DFT results

1. monoclinic VBaAs2O8 in P2_1/c, No. 14: r²SCAN+U magnetic moment per atom 0.0 μ_B/atom
2. CaTiPd6 in P4/mmm: r2SCAN 11 component of the elastic stiffness tensor in Voigt notation 177 GPa, 12 component of the elastic stiffness tensor in Voigt notation 128 GPa, 13 component of the elastic stiffness tensor in Voigt notation 113 GPa, 33 component of the elastic stiffness tensor in Voigt notation 182 GPa, 44 component of the elastic stiffness tensor in Voigt notation 68.8 GPa, 66 component of the elastic stiffness tensor in Voigt notation 80.4 GPa
3. cubic BaTiO3 in Pm-3m: PBE volume per atom 13 Å³ per atom [expt.: volume 12.86 Å³/atom (diffraction)]
4. cubic Ir7Os in Fm-3m, No. 225: HSE06 lowest optical phonon frequency at Γ (imaginary shown as negative) 113.2 cm-1
5. α-Al2BaGe2: HSE06 + spin-orbit coupling undoped Seebeck coefficient at 300 K -8 μV/K, undoped Seebeck coefficient at 600 K -24 μV/K, undoped Seebeck coefficient at 900 K -29 μV/K
6. tetragonal CoY5Te4 in I4/m, No. 87: HSE06 theoretical minimum direct band gap 0.59 eV, theoretical Eg^SOC 0.49 eV
7. monoclinic LiGdAg3Ir3S8O32 in C2, No. 5: r2SCAN (remark: the magnetic order is undecided) highest magnetic moment on any atom 6.90 μB, spontaneous magnetization 0.14 T, energy of the lowest non-ferromagnetic order relative to the ferromagnetic state 0.0 meV per magnetic atom
8. K2In2RuO6 in C2/m: r2SCAN magnitude of the In quadrupole coupling constant 155 MHz, maximum indium nuclear quadrupole resonance (NQR) frequency 25.8 MHz, EFG tensor eigenvalue Vzz for Ru 15.4 ×10²¹ V/m², EFG asymmetry parameter η at the Ru site 0.19, magnitude of the Ru quadrupole coupling constant 172 MHz, maximum ruthenium nuclear quadrupole resonance (NQR) frequency 51.2 MHz
9. tetragonal Cr2K3Cl7 in I4/mmm, No. 139: r²SCAN+U+rVV10 volume per atom 25 Å³ per atom
10. trigonal Mo2NiTlO8 in P-3m1, No. 164: r²SCAN+U me* 5.90 m_e
11. orthorhombic RhMo2B2 in Immm, No. 71: r2SCAN EFG tensor eigenvalue Vzz for Mo -2.36 ×10²¹ V/m², EFG asymmetry parameter η at the Mo site 0.43, magnitude of the Mo quadrupole coupling constant 1.26 MHz, maximum molybdenum nuclear quadrupole resonance (NQR) frequency 0.364 MHz, EFG tensor eigenvalue Vzz for Rh -0.54 ×10²¹ V/m², EFG asymmetry parameter η at the Rh site 0.53
12. bixbyite indium oxide in Ia-3, No. 206, carbon-tin pair (C_O–Sn_In): HSE06 (remark: C_O–Sn_In(+7) has rearranged away from the named sites; C_O–Sn_In(+7) may not be converged; C_O(+6) may not be converged) binding energy Eb (C_O•••••• + Sn_In• → (C_O–Sn_In)•••••••, positive means attraction) -2.36 eV